Calculated properties

bismuth oxyselenide (100) surface (I4/mmm), thickness t = 7.7 Å by HSEsol -> surface electron affinity χ 3.3 eV
OsCr$_2$V$_3$Si$_2$ (P$\bar{4}$m2) by r2SCAN meta-GGA -> mass density 8.20 g/cm³, cohesion energy 5.20 eV per atom, electronic DOS g(E$_F$) 0.49 per eV per atom
Mn2F5 (P21) by r2SCAN+U+rVV10 -> mass density 3.99 g/cm³, ΔE vs. competing phases -3 meV/atom; vs expt.: Mn2F5 (phase not stated): density 3.93 g/cm³ (powder, X-ray density from the cell, X-ray diffraction)
3R-niobium disulfide by r2SCAN meta-GGA (remark: the magnetic order is undecided) -> highest magnetic moment on any atom 0.46 Bohr magnetons, saturation magnetic polarisation J$_s$ 0.16 T, absolute spin polarisation at the Fermi level 74 %, magnetic energy difference ΔE = E$_{other}$ − E$_{FM}$ (lowest-energy other order) 2 meV per magnetic atom
α-diplatinum silicide, at a pressure of 4 GPa by DFT (PBEsol) -> length of lattice vector a 3.913 Å, c 5.892 Å, mass density 15.39 g/cm³, average nearest-neighbour interatomic distance 2.449 Å, minimum first-shell distance around Si 2.449 Å, first-shell Si bond distance (max.) 2.449 Å; vs expt.: Pt2Si (α, ZrH2 type, I4/mmm) at ambient pressure: a = 3.933, c = 5.91 Å (at 34 at.% Si), density 15.196 g/cm³ (at 34 at.% Si, X-ray density)
bismuth telluride (R$\bar{3}$m), 2D sheet, layer number N = 1 by PBE+D3(BJ) -> average nearest-neighbour interatomic distance 3.094 Å, thickness between the outermost atoms 7.581 Å, length of lattice vector a 4.351 Å
Cr$_2$La$_3$Ca$_3$N$_7$ (R3) by the learned potential PET-OMATPES, at its own relaxed structure and not DFT's -> V$_0$ (MLIP-relaxed structure) 15.35 Å3/atom, formation energy ΔE$_f$ with structures relaxed and evaluated by a machine-learned interatomic potential -1.245 eV per atom, MLIP energy above competing phases (MLIP-relaxed structures) 10 meV/atom
anatase titanium dioxide, (001) plane strained biaxially by +2%, remaining dimensions unchanged by DFT (PBEsol) -> hole effective mass (harmonic mean over directions) 1.405 m₀, energy relative to the unstrained structure 12.84 meV/atom, ⟨σ$_∥$⟩ (tension positive) 9.045 GPa; vs expt.: unstrained TiO2 (anatase, I41/amd): hole mass 0.8 m_e
Pt$_3$EuCa$_2$P$_3$ (P$\bar{6}$2m) by DFT (PBE) -> mass density 8.21 g/cm³, ΔE vs. competing phases 18 meV/atom, cohesion energy 4.81 eV per atom, electronic DOS g(E$_F$) 0.66 per eV per atom
BiPtNa (P4/nmm) by r2SCAN meta-GGA -> magnetic moment 0.0 Bohr magnetons per atom
α-LiH2N (I-4), neutral H vacancy (site 1 of 2), 64-atom cell by DFT (PBEsol) -> net μ$_{spin}$ per cell 1 Bohr magnetons, maximum site-projected spin moment 0.210 Bohr magnetons
Tl$_2$SbAsO$_6$ (P$\bar{3}$1c) by r2SCAN meta-GGA -> mass density 6.64 g/cm³, ΔE vs. competing phases 14 meV/atom, cohesion energy 3.97 eV per atom
ZnY$_2$N$_2$S (R$\bar{3}$m) by Slack's formula on r2SCAN's elastic constants -> phonon thermal conductivity at T = 300 K (Slack model) 5.4 W/mK
zinc-blende gallium arsenide (F$\bar{4}$3m), (111)-plane biaxial strain: -1.5% by DFT (PBE) (remark: doubtful: the gap is so narrow that the bands may be inverted) -> m$_e$* 0.02 m₀; vs expt.: unstrained GaAs (cubic (Td), F-43m): electron mass 0.066 m_e (single crystal)
ordered Mg$_{0.5}$Cd$_{0.5}$O (P4/mmm) by DFT (PBEsol) -> bulk modulus B 151 GPa
Pd$_4$Th$_3$ (R$\bar{3}$) by r2SCAN+rVV10 -> V/N 22 Å3/atom
Al$_5$Ga$_2$Ge$_3$Sb$_6$ (Imm2) by PBEsol, Reuss's bound at 300 K -> B$_R$ (300 K, PBEsol) 52.6 GPa
V$_2$Ce$_3$N$_6$ (I4/mmm) by r2SCAN meta-GGA -> E$_f$ -1.6 eV per atom
RhSbTe (P2$_1$/c) by r2SCAN meta-GGA -> mass density 8.42 g/cm³, ΔE vs. competing phases -62 meV/atom, cohesion energy 3.98 eV per atom, electronic DOS g(E$_F$) 0.11 per eV per atom; vs expt.: RhSbTe (pyrite type): density 8.96 g/cm³ (298 K, X-ray density)
AlSc$_4$As (I4mm) by r2SCAN meta-GGA -> E$_f$ -0.7 eV per atom
Au2SbP2 (C2/m) by r2SCAN meta-GGA -> computed E$_{gap}$ 0.0 eV
NiBaTeO$_6$ (P312) by r2SCAN+U -> E$_f$ -1.6 eV per atom
CdCu$_2$Y$_2$Te$_5$ (R3m) by DFT (PBE) -> E$_f$ -0.8 eV per atom
delafossite copper aluminum oxide (R$\bar{3}$m), (0001)-plane biaxial strain: +1% by DFT (PBEsol) -> length of lattice vector a 2.879 Å, c 16.87 Å, mass density 5.040 g/cm³, average nearest-neighbour interatomic distance 1.870 Å, minimum first-shell distance around Cu 1.853 Å, first-shell Cu bond distance (max.) 1.853 Å; vs expt.: unstrained CuAlO2 (3-layer polytype, R-3m): a = 2.86, c = 16.94 Å (powder); unstrained CuAlO2 (rhombohedral, R-3m): density 5.104 g/cm³ (X-ray)
Li5Zr2N4 (P-3m1) by r2SCAN meta-GGA -> magnetic moment 0.0 Bohr magnetons per atom
OsY$_3$ (Pnma) by r2SCAN meta-GGA -> magnetic moment 0.0 Bohr magnetons per atom
K$_4$H$_2$Cl (R$\bar{3}$m) by r2SCAN+rVV10 -> lowest principal plasma energy 0.02 eV, solar absorption efficiency of a flat surface 73 %, Q$_{LSP}$ (−ε′/ε″) at 633 nm 0.00, 633 nm reflectivity 12 %
rock-salt tin arsenide (Fm$\bar{3}$m), +1% uniaxial deformation along [001] by DFT (PBE) -> V/N 25 Å3/atom
Al$_4$P$_2$AsSb (Pmm2), -2% uniaxial deformation along [010] by DFT-LDA -> energy relative to the unstrained structure 3.202 meV/atom, stress along the uniaxial loading direction (positive for tension) -2.292 GPa
TlLiCs$_2$F$_6$ (Fm$\bar{3}$m) by r2SCAN meta-GGA -> mass density 5.83 g/cm³, cohesion energy 3.71 eV per atom
InPd$_5$Se (P4/mmm) by r2SCAN meta-GGA -> solar absorption efficiency of a flat surface 39 %, Q$_{LSP}$ (−ε′/ε″) at 633 nm 0.40, 633 nm reflectivity 63 %, T$_{vis}$ (daylight, 10 nm thick film) 24 %, polarization contrast in reflectance at 633 nm 0 points, mean imaginary relative permittivity ε″ due to interband transitions in the 800–2500 nm range 38.9
In$_2$AlSc$_3$N$_6$ (Pmm2) by DFT-LDA (remark: doubtful: it includes the strain energy of another functional's geometry) -> E$_f$ -1.3 eV per atom